crystal, space group, theory, resistivity ρ at 300 K [uOhm cm], measured
orthorhombic Zr₃CuO, Cmcm, DFT-r2SCAN, 92.0, -
tetragonal palladium monogermanide, P4/nmm, DFT-PBEsol, 9.8, PdGe (Pnma): resistivity = 13 μΩ cm (grown by annealing Pd film on undoped Ge(001))
cubic CuInSn, F4̄3m, PBEsol with spin–orbit coupling, 7.7, -
hexagonal Ru₅Cu, P6̄m2, DFT-PBEsol, 11.4, -
Np, Pnma, DFT-r2SCAN, 81.0, "resistivity = 122 μΩ cm (295 K, handbook value)"
tetragonal CaTi₂Ir₂, I4/mmm, DFT-PBEsol, 35.0, -
trigonal indium(I) sulfide, P3̄m1, DFT-r2SCAN, 53.9, -
tetragonal TaTi₂Mo₅, I4/mmm, DFT-PBEsol, 9.7, -
tetragonal CaGaN, P4/nmm, DFT-r2SCAN, 14.1, -
orthorhombic Y₃Ge₅, -, DFT-r2SCAN, 120.0, -
tetragonal Ba₂Bi, I4/mmm, PBEsol with spin–orbit coupling, 190.0, -
tetragonal Mg₃TiAg₄, P4/mmm, DFT-r2SCAN, 19.4, -